Crystal	Space group	System	Functional	Remark	Result	lab value
orthorhombic YAuZn₄	Cmcm, No. 63	-	r²SCAN	-	energy above the convex hull 92 meV atom⁻¹; atomisation energy per atom 2.60 eV per atom; electronic DOS g(EF) 0.49 per eV per atom; bare Sommerfeld coefficient 6.96 mJ/(mol K²); ρ 8.51 g/cm³; DFT+SOC formation energy -0.371 eV per atom	-
tetragonal La₄Pd₃Te₈	P4̄m2, No. 115	-	r2SCAN+rVV10	-	energy above the convex hull 63 meV atom⁻¹; atomisation energy per atom 4.68 eV per atom; electronic DOS g(EF) 0.14 per eV per atom; bare Sommerfeld coefficient 5.1 mJ/(mol K²); ρ 7.75 g/cm³; DFT+SOC formation energy -1.318 eV per atom	-
CaMg2Ti2O7	Cmc21	-	r²SCAN	-	phonon contribution to the entropy (T = 50 K) 6 J/(mol K); phonon contribution to the entropy (T = 100 K) 35 J/(mol K); phonon contribution to the entropy (T = 200 K) 120 J/(mol K); phonon contribution to the entropy (T = 298 K) 202 J/(mol K); phonon contribution to the entropy (T = 600 K) 380 J/(mol K); phonon contribution to the entropy (T = 1000 K) 526 J/(mol K)	-
monoclinic Ca₂RhIn	Cm, No. 8	-	r2SCAN+rVV10	-	energy above the convex hull 154 meV atom⁻¹; atomisation energy per atom 3.59 eV per atom; electronic DOS g(EF) 0.59 per eV per atom; bare Sommerfeld coefficient 5.60 mJ/(mol K²); ρ 4.70 g/cm³	-
η-MgZn2	P63/mmc	-	r²SCAN	-	molar heat capacity at constant volume at 50 K 21.9 J/(mol K); molar heat capacity at constant volume at 100 K 49.5 J/(mol K); molar heat capacity at constant volume at 200 K 66.6 J/(mol K); molar heat capacity at constant volume at 298 K 71.1 J/(mol K); molar heat capacity at constant volume at 600 K 73.8 J/(mol K); molar heat capacity at constant volume at 1000 K 74.4 J/(mol K)	heat capacity = 74.1 J/(mol K) (298 K)
orthorhombic NdCo₂Al₈	Pbam, No. 55	-	r²SCAN	-	energy above the convex hull 0.0 meV atom⁻¹; electronic DOS g(EF) 0.36 per eV per atom; bare Sommerfeld coefficient 9.3 mJ/(mol K²); ρ 4.50 g/cm³	-
tetragonal ZrTi₃N₄ (100) surface	I4/mmm, No. 139	4.3 Å film	PBEsol+DMFT	-	linear specific heat coefficient γ 7.568 mJ/(mol K²)	-
hexagonal NbAl	P6̄m2, No. 187	-	PBEsol+DMFT	-	linear specific heat coefficient γ 3.162 mJ/(mol K²)	-
tetragonal Ca₆ZnGa	I4/mmm, No. 139	-	r²SCAN	-	energy above the convex hull 27 meV atom⁻¹; atomisation energy per atom 2.30 eV per atom; electronic DOS g(EF) 0.66 per eV per atom; bare Sommerfeld coefficient 12.40 mJ/(mol K²); ρ 2.35 g/cm³	-
rhombohedral CoNi₃	R3̄m, No. 166	-	PBEsol+DMFT	-	linear specific heat coefficient γ 113.44 mJ/(mol K²)	-
antifluorite Rb2O	Fm-3m	-	r2SCAN+rVV10	-	molar heat capacity at constant volume at 50 K 33.0 J/(mol K); molar heat capacity at constant volume at 100 K 55.5 J/(mol K); molar heat capacity at constant volume at 200 K 68.4 J/(mol K); molar heat capacity at constant volume at 298 K 71.7 J/(mol K); molar heat capacity at constant volume at 600 K 74.1 J/(mol K); molar heat capacity at constant volume at 1000 K 74.4 J/(mol K)	heat capacity = 74 J/(mol K) (298.15 K)
amorphous LiTaO3	-	-	r2SCAN+rVV10	a learned potential made the glass	phonon contribution to the entropy at 300 K 2.32 k_B per atom; ZPVE 71.8 meV atom⁻¹	-
monoclinic LaPtAuSn₂	P2₁/m, No. 11	-	r²SCAN	-	energy above the convex hull 0.0 meV atom⁻¹; atomisation energy per atom 4.78 eV per atom; electronic DOS g(EF) 0.34 per eV per atom; bare Sommerfeld coefficient 4.05 mJ/(mol K²); ρ 10.89 g/cm³; DFT+SOC formation energy -0.867 eV per atom	-
glassy Si₀.₆₄N₀.₃₆:H (50 at.% H, 1.859 g/cc)	-	-	r2SCAN+rVV10	a learned potential made the glass	phonon contribution to the entropy at 300 K 1.25 k_B per atom; ZPVE 160 meV atom⁻¹	-
tetragonal CaZrRh	P4/nmm, No. 129	-	r²SCAN	-	energy above the convex hull 67 meV atom⁻¹; atomisation energy per atom 4.92 eV per atom; electronic DOS g(EF) 1.09 per eV per atom; bare Sommerfeld coefficient 7.68 mJ/(mol K²); ρ 5.24 g/cm³	-
orthorhombic Y₃C	Immm, No. 71	-	r2SCAN+rVV10	-	phonon contribution to the entropy (T = 50 K) 13.2 J/(mol K); phonon contribution to the entropy (T = 100 K) 44.4 J/(mol K); phonon contribution to the entropy (T = 200 K) 94.8 J/(mol K); phonon contribution to the entropy (T = 298 K) 130.0 J/(mol K); phonon contribution to the entropy (T = 600 K) 196.8 J/(mol K); phonon contribution to the entropy (T = 1000 K) 246.8 J/(mol K)	-
tetragonal YbGa₆	P4/nbm, No. 125	-	r²SCAN	-	energy above the convex hull 6 meV atom⁻¹; atomisation energy per atom 3.03 eV per atom; electronic DOS g(EF) 0.32 per eV per atom; bare Sommerfeld coefficient 5.32 mJ/(mol K²); ρ 7.28 g/cm³; DFT+SOC formation energy -0.306 eV per atom	-
orthorhombic ScPd₅Pt₆	Immm, No. 71	-	r²SCAN	-	energy above the convex hull 24 meV atom⁻¹; atomisation energy per atom 5.26 eV per atom; electronic DOS g(EF) 1.30 per eV per atom; bare Sommerfeld coefficient 36.7 mJ/(mol K²); ρ 15.8 g/cm³; DFT+SOC formation energy -0.367 eV per atom	-
monoclinic Ti₃V₃Ge₅	C2/m, No. 12	-	r²SCAN	-	energy above the convex hull 0.0 meV atom⁻¹; atomisation energy per atom 4.91 eV per atom; electronic DOS g(EF) 0.43 per eV per atom; bare Sommerfeld coefficient 11.0 mJ/(mol K²); ρ 6.74 g/cm³	-
cubic Laves phase ThIr₂	-	-	r²SCAN	-	energy above the convex hull 7 meV atom⁻¹; atomisation energy per atom 7.59 eV per atom; electronic DOS g(EF) 1.04 per eV per atom; bare Sommerfeld coefficient 7.38 mJ/(mol K²); ρ 18.11 g/cm³; DFT+SOC formation energy -0.883 eV per atom	formation enthalpy = -234 kJ/mol, or -0.8084 eV/atom (high-temperature direct synthesis calorimetry)
monoclinic Y₃IrI₃	P2₁/m, No. 11	-	r2SCAN+rVV10	-	energy above the convex hull 0.0 meV atom⁻¹; atomisation energy per atom 4.88 eV per atom; electronic DOS g(EF) 0.40 per eV per atom; bare Sommerfeld coefficient 6.58 mJ/(mol K²); ρ 6.26 g/cm³; DFT+SOC formation energy -1.302 eV per atom	-
triclinic CuV₆O₁₅	P1̄, No. 2	-	r2SCAN+U	-	energy above the convex hull 18 meV atom⁻¹; electronic DOS g(EF) 0.21 per eV per atom; bare Sommerfeld coefficient 11.0 mJ/(mol K²); ρ 3.86 g/cm³	-
Ca4P2Te	Fd-3m	-	r2SCAN+rVV10	-	molar heat capacity at constant volume at 50 K 49.0 J/(mol K); molar heat capacity at constant volume at 100 K 105.7 J/(mol K); molar heat capacity at constant volume at 200 K 150.5 J/(mol K); molar heat capacity at constant volume at 298 K 163.1 J/(mol K); molar heat capacity at constant volume at 600 K 171.5 J/(mol K); molar heat capacity at constant volume at 1000 K 173.6 J/(mol K)	-
La6Co3Bi	P21/m	-	r²SCAN	-	energy above the convex hull 141 meV atom⁻¹; atomisation energy per atom 4.19 eV per atom; electronic DOS g(EF) 0.62 per eV per atom; bare Sommerfeld coefficient 14.5 mJ/(mol K²); ρ 7.07 g/cm³; DFT+SOC formation energy -0.185 eV per atom	-